Reported measurements

Measurements on ThNF (R-3m, hexagonal axes, 18 atoms per cell) yield a unit cell volume of 281.6 Å³.
By experiment, one obtains for GdCrO3 (Pnma, Z = 4, polycrystal, 295 K, powder X-ray diffraction) a unit cell volume of 223.4 Å³.